Calculated properties

Within r²SCAN with HSE06 band edges, AlAu on amorphous HfO2 (remark: a learned potential made the glass; doubtful) is found to have a hole barrier of 4.28 eV.
Within r²SCAN with HSE06 band edges, the point defect Mg(Al) in Al2La4O9 in P2_1/c (at (0.15, 0.19, 0.62) on a 4e lattice site) (remark: further charges may be stable) is found to have a transition level above valence band (0/-1) of 1.20 eV and a transition level below conduction band (0/-1) of 4.51 eV.
Within r²SCAN+U+rVV10 shifted to the HSE06 gap, AgMnH2Cl8 in C2/m is found to have a calculated onset above band gap of 0.00 eV, an onset of direct absorption at 10 per μm of 1.60 eV and an efficiency of an ideal solar cell 0.5 μm thick by direct absorption of 30.4 %.
As measured, unstrained Al2O3 (R-3c) has a band gap of 9.6 eV (XPS valence edge plus core-level electron energy loss onset). θ-Al2O3 ((001) plane strained biaxially by +1%) was studied in CAM-B3LYP, where its calculated smallest direct gap equals 10.12 eV.
Within r²SCAN+rVV10 shifted to the HSE06 gap, In2MnSe6Zr2 in C2/m is found to have a calculated onset above band gap of 0.62 eV, an onset of direct absorption at 10 per μm of 1.53 eV, a direct absorption at 589 nm of 23 per μm and an efficiency of an ideal solar cell 0.5 μm thick by direct absorption of 8.2 %.
AuCa4N2 in Cmcm was studied in r2SCAN meta-GGA, where its resistivity times mean free path along worst axis equals 174 ×10⁻¹⁶ Ω m².
Within r2SCAN meta-GGA, Cu4MgSb in F-43m is found to have an electrons per atom (filled shells, Cu 3d) of 9.8, a band centre from the Fermi level (filled shells, Cu 3d) of -3.36 eV, an electrons per atom (filled shells, Sb 5s) of 1.8, a band centre from the Fermi level (filled shells, Sb 5s) of -9.87 eV, an electrons per atom (filled shells, Sb 5p) of 4.0 and a band centre from the Fermi level (filled shells, Sb 5p) of -4.40 eV.
I6Na2RbTl3 in C2/m was studied in r²SCAN+rVV10, where its calculated least direct gap equals 3.17 eV and its calculated band gap with spin-orbit coupling equals 2.79 eV.
Al2TeSeAt2 in P-1 was studied in HSE06+D3(BJ), where its volume equals 32.8 Å³/atom.
Within r2SCAN meta-GGA, the CoPdZr4 (110) surface in P4/mcc (9.1 Å thick film) is found to have a work function of 3.27 eV.
Within r2SCAN meta-GGA, Ag3Mn3S8Ti in R-3m is found to have a highest phonon frequency of 312 cm-1, a mean phonon frequency of 167 cm-1, a Debye temperature of the mean phonon frequency of 321 K, a widest phonon gap of 0 cm-1, a zero point energy of 31.1 meV/atom and an isochoric specific heat at 298 K of 0.442 J/(g K).
CaInSe4Yb in Pnma was studied in r²SCAN+rVV10, where its sizes of spin moments (with spin-orbit coupling, Yb) equals 0.60 μB.
Within Boltzmann equation in r²SCAN, with Bi's mass set to 88.9, low-temperature monoclinic BiO4P (temperature: 300, mass of: Bi, mass: 88.9) is found to have a mean lattice thermal conductivity at 300 K by the Boltzmann equation in r2SCAN, with one element's mass changed of 1.70 W/(m K), a lattice thermal conductivity in its best direction at 300 K by the Boltzmann equation in r2SCAN, with one element's mass changed of 2.06 W/(m K), a lattice thermal conductivity in its worst direction at 300 K by the Boltzmann equation in r2SCAN, with one element's mass changed of 1.46 W/(m K), a ratio of the best direction's lattice thermal conductivity to the worst's at 300 K by the Boltzmann equation in r2SCAN, with one element's mass changed of 1.41, a mean lattice thermal conductivity with one isotope of each element at 300 K by the Boltzmann equation in r2SCAN, with one element's mass changed of 1.70 W/(m K) and a mean width of the phonons, as a share of their frequency, at 300 K by the Boltzmann equation in r2SCAN, with one element's mass changed of 4.66 %.
orthorhombic LaO3Y ((001) plane strained biaxially by -2.4%) was studied in GGA-PBEsol, where its lowest optical phonon at the zone centre (negative if imaginary) equals 32.39 cm⁻¹, its mean electronic relative permittivity equals 4.695 and its long-wavelength refractive index (mean over directions) equals 2.167.
The point defect Sn(Bi) in Ba2Bi2O2Se3 in C2/m (1/6 substitution) was studied in HSE06 hybrid DFT (remark: doubtful: a hybrid seldom loses a moment, so this one has probably kept a false state from its start), where its calculated widest gap near the Fermi level equals 1.198 eV, its calculated gap between filled and empty levels equals 0.000 eV, its net spin moment of the cell equals 0.000 μB and its largest spin moment on one atom equals 0.000 μB.
Within r2SCAN meta-GGA, BaCa2 in Fd-3m is found to have a density of 2.26 g/cm³ and a cohesive energy of 2.04 eV/atom.
Within r2SCAN meta-GGA, Au7Cu3 in C2/m is found to have a states at the Fermi level per eV per atom of its element (Cu 3d) of 0.093 and a states at the Fermi level per eV per atom of its element (Au 5d) of 0.090.
Within r²SCAN+rVV10 with HSE06 band edges, In2Mg2Se5 in P-3m1 is found to have a p type limit above valence band of 0.89 eV and a n type limit below conduction band of -0.02 eV.
Within r2SCAN meta-GGA, B2Ba2Mg2O10Te in Cmce is found to have an electrons per atom (filled shells, Ba 5p) of 5.9, a band centre from the valence band top (filled shells, Ba 5p) of -10.31 eV, an electrons per atom (filled shells, B 2p) of 1.1, a band centre from the valence band top (filled shells, B 2p) of -4.59 eV, an electrons per atom (filled shells, Te 5s) of 0.7 and a band centre from the valence band top (filled shells, Te 5s) of -9.29 eV.
Within r²SCAN+rVV10, InSb2Te in P4/mmm is found to have a states at the Fermi level of 0.48 per eV per atom.
Within r2SCAN meta-GGA, La3Zn11 in Immm is found to have a shear modulus of 31.6 GPa, a Young's modulus of 82.6 GPa, a Poisson ratio of 0.31, a density of 6.99 g/cm³, a hydrostatic bulk modulus of 70.8 GPa and a universal anisotropy index of 0.89.
Within r²SCAN+U, InAlVF6 in P312 is found to have a mean phonon frequency (In) of 52 cm-1, a mean phonon frequency (Al) of 450 cm-1, a mean phonon frequency (V) of 254 cm-1 and a mean phonon frequency (F) of 311 cm-1.
Within r²SCAN+rVV10, Ag2Ba2S5U in C2/m is found to have an energy above hull of 0.0 meV/atom, a cohesive energy of 4.85 eV/atom, a density of 5.87 g/cm³ and a formation energy with spin-orbit coupling of -1.631 eV/atom.
The point defect V(Mg) in chalcopyrite As2MgSn in I-42d was studied in r²SCAN+rVV10 with HSE06 band edges (remark: further charges may be stable), where its unpaired electrons (charge +2) equals 0.00, its unpaired electrons (charge +1) equals 1, its unpaired electrons (charge 0) equals 0.00 and its unpaired electrons (charge -2) equals 0.00.